{"formula": "AgWSbO₆", "sg": "P3̄1c", "case": "evaluated at temperature T = 600 K", "xc": "r²SCAN", "frequency below which phonons contribute 50% of κL [cm⁻¹]": 57, "frequency below which phonons contribute 90% of κL [cm⁻¹]": 270}
{"formula": "Ba2Au4In2Ga", "sg": "I4/mmm", "xc": "r²SCAN", "zz component of the Ba electric-field-gradient tensor in its principal axis system [×10²¹ V/m²]": 0.83, "(Vxx − Vyy)/Vzz at the Ba site": 0.00, "Ba quadrupolar coupling constant CQ (absolute value) [MHz]": 4.73, "highest Ba NQR frequency [MHz]": 2.36, "zz component of the In electric-field-gradient tensor in its principal axis system [×10²¹ V/m²]": 1.81, "(Vxx − Vyy)/Vzz at the In site": 0.00}
{"formula": "B₆O", "sg": "R3̄m", "case": "evaluated at temperature T = 300 K", "xc": "r²SCAN", "phonon frequency below which 50% of the heat is carried for a grain size of 100 nm [cm⁻¹]": 278, "phonon frequency below which 90% of the heat is carried for a grain size of 100 nm [cm⁻¹]": 530}
{"formula": "K4BeP2", "sg": "R-3m", "xc": "r2SCAN+rVV10 and r2SCAN", "strongest infrared line wavenumber [cm⁻¹]": 878, "IIR of the strongest band [km/mol]": 769, "total intensity of the IR-active modes [km/mol]": 1712, "wavenumber of the highest-lying longitudinal polar phonon [cm⁻¹]": 900}
{"formula": "ZnF₂(100) covered by Rh(001)", "xc": "r2SCAN+rVV10", "interfacial spacing d [Å]": 1.73}
{"formula": "Bi₄V₂O₁₁", "sg": "P1̄", "case": "hydrogen in an interstitial position (Hᵢ)", "xc": "DD-RSH-CAM", "(0/1+) level relative to the valence band maximum [eV]": 1.58, "(0/1+) level's depth below the conduction band minimum [eV]": 2.47}
{"formula": "ZrV₂O₆", "sg": "Cm", "xc": "HSE", "ion-clamped dielectric constant": 5.20, "refractive index": 2.28, "optical anisotropy Δn": 0.143, "reflectance R (hν < Eg)": 0.152, "electronic dipole polarizability [Å³ per formula unit]": 14.2}
{"formula": "ScSi(010)/Si(001) contact", "xc": "r²SCAN", "remark": "an idealized interface; this method failed its lab check", "electron Schottky barrier height [eV]": -0.04, "p-type SBH [eV]": 0.82}
{"formula": "HfPd₈Al₂", "sg": "Immm", "xc": "r2SCAN+SOC", "N(E) within ~0.4 eV of EF [states/eV per atom]": 0.321}
{"formula": "ordered Al₀.₅In₀.₅O", "sg": "I4mm", "case": "uniaxially strained by +2% along [110], zero transverse strain", "xc": "LDA", "ε∞ (isotropic average)": 4.846, "static refractive index n(0) averaged over directions": 2.201}
{"formula": "CaNbF7", "sg": "P21/m", "case": "holes", "xc": "r2SCAN with spin–orbit coupling", "absolute Seebeck coefficient S(T = 600 K) at doping level N = 1e+18 cm⁻³ [μV/K]": 785, "absolute Seebeck coefficient S(T = 600 K) at doping level N = 1e+19 cm⁻³ [μV/K]": 587, "absolute Seebeck coefficient S(T = 600 K) at doping level N = 1e+20 cm⁻³ [μV/K]": 389, "absolute Seebeck coefficient S(T = 600 K) at doping level N = 1e+21 cm⁻³ [μV/K]": 196}
{"formula": "TaNb₆Ru", "sg": "I4/mmm", "xc": "r²SCAN", "ρλ product along the least favorable axis [×10⁻¹⁶ Ω m²]": 13.0}
{"formula": "FeNiGa", "sg": "P3m1", "xc": "r²SCAN", "ε2^inter(0.5 eV)": 40, "ε2^inter(0.75 eV)": 27, "ε2^inter(1 eV)": 21, "ε2^inter(1.25 eV)": 15, "ε2^inter(1.5 eV)": 16, "ε2^inter(2 eV)": 16}
{"formula": "CuSeO₃", "sg": "P2₁/m", "xc": "HSE", "maximum magnitude of the atomic-sphere moment μ(Cu) [μ_B]": 0.73, "maximum magnitude of the atomic-sphere moment μ(O) [μ_B]": 0.13, "experiment": "CuSeO3 (P21/c): ordered moment = 0.73 μB (for Cu, the larger of two copper sites' moments, at 1.5 K, by neutron diffraction, on a powder and a single crystal)"}
{"formula": "Na₃Ce₂NpS₆", "sg": "C2/m", "xc": "r²SCAN", "atomic volume [Å³/atom]": 24.6}
{"formula": "GePoO4", "sg": "I41/amd", "xc": "HSE", "calculated band gap [eV]": 4.40}
{"formula": "Nb₂Se", "sg": "C2/m", "case": "evaluated at temperature T = 300 K", "xc": "r²SCAN", "100 × F_cubic/F_harmonic at classical thermal displacements": 16, "percent 4-phonon contribution to τ⁻¹ of heat-carrying phonons": 5, "off-diagonal contribution to lattice thermal conductivity in percent": 2}
{"formula": "ordered In₀.₂₅Al₀.₇₅Sb", "sg": "P4̄3m", "xc": "r2SCAN+rVV10 and r2SCAN", "αh": 0.154, "hole-polaron binding energy Eb [meV]": 4.9, "hole effective mass including the polaron correction [m_0]": 0.45, "average ħω_LO [meV]": 32}
{"formula": "V₃B₄", "sg": "Immm", "xc": "r²SCAN", "mean CLTE (1000 K) [ppm/K]": 8.1, "mean CLTE (1300 K) [ppm/K]": 8.3}
{"formula": "YNi₂Sn₂", "sg": "C2/m", "xc": "r²SCAN", "4d-projected local density of states at the Fermi level per eV per yttrium atom": 0.73, "3d-projected local density of states at the Fermi level per eV per nickel atom": 0.67, "5s-projected local density of states at the Fermi level per eV per tin atom": 0.045, "5p-projected local density of states at the Fermi level per eV per tin atom": 0.41}
{"formula": "Rh3Cu2In", "sg": "P4/mmm", "xc": "PET-OMat-S (machine-learned potential)", "lowest zone-center optical phonon frequency (negative if imaginary) [cm⁻¹]": 98.81}
{"formula": "MnTaS₄", "sg": "P2/m", "xc": "r2SCAN+rVV10", "atomic volume [Å³/atom]": 19.7}
{"formula": "K2TlTaSe4", "sg": "I-42m", "case": "-1.2% biaxial strain in the (001) plane", "xc": "r2SCAN+D3(BJ)+SOC", "atomic volume [Å³/atom]": 30.3}
{"formula": "Ni₂AuAg₃", "sg": "P4/mmm", "xc": "WC", "calculated band gap [eV]": 0.00}
{"formula": "RhGe", "sg": "Pnma", "case": "(011) surface", "xc": "r²SCAN", "r2SCAN energy change on adsorption of H₂ without dissociation [eV]": -0.14}
{"formula": "Sr2Ag2In", "sg": "P4/mbm", "xc": "r²SCAN", "unscreened plasma energy of the conduction electrons [eV]": 4.24, "minimum unscreened ħω_p over polarizations [eV]": 4.15, "first (lowest) plasmon energy [eV]": 9.37, "plasmonic figure of merit −ε′/ε″ at 633 nm": 0.60, "solar energy absorption of an opaque layer [%]": 34, "luminous transmittance of a 10 nm thick film [%]": 40}
{"formula": "BaNiC₂", "sg": "Amm2", "case": "evaluated at temperature T = 600 K", "xc": "r²SCAN", "median MFP of heat-carrying phonons [nm]": 22, "κ-weighted median phonon speed [km s⁻¹]": 2.7, "median lifetime of heat-carrying phonons [ps]": 7.9}
{"formula": "BaGa₂Se₄", "sg": "Cccm", "case": "gallium-on-selenium antisite (Ga_Se), 8k site at (0.25, 0.25, 0.16)", "xc": "r2SCAN+rVV10 with HSE06 band edges", "remark": "further charges may be stable", "(2+/3+) level relative to the valence band maximum [eV]": 0.53, "(2+/3+) level's depth below the conduction band minimum [eV]": 2.28, "(1+/2+) level relative to the valence band maximum [eV]": 0.55, "(1+/2+) level's depth below the conduction band minimum [eV]": 2.26, "(0/1+) level relative to the valence band maximum [eV]": 1.85, "(0/1+) level's depth below the conduction band minimum [eV]": 0.96}
{"formula": "IrZn₂Si", "sg": "P6₃/mmc", "xc": "r²SCAN", "ε2^inter(0.5 eV)": 6.0, "ε2^inter(0.75 eV)": 12, "ε2^inter(1 eV)": 7.4, "ε2^inter(1.25 eV)": 7.8, "ε2^inter(1.5 eV)": 8.3, "ε2^inter(2 eV)": 11}
{"formula": "BiGa2S4", "sg": "P4/nnc", "case": "S migration by the vacancy mechanism, charge: -2, path: the easiest", "xc": "r2SCAN on a learned potential's paths", "migration energy barrier [eV]": 0.97}
{"formula": "Ag9Au2Sn", "sg": "P4/mmm", "xc": "r²SCAN", "bulk modulus B [GPa]": 104}
{"formula": "Ta₂Nb₅Co₆", "sg": "R3̄m", "xc": "r²SCAN", "Weiss temperature θW [K]": -121}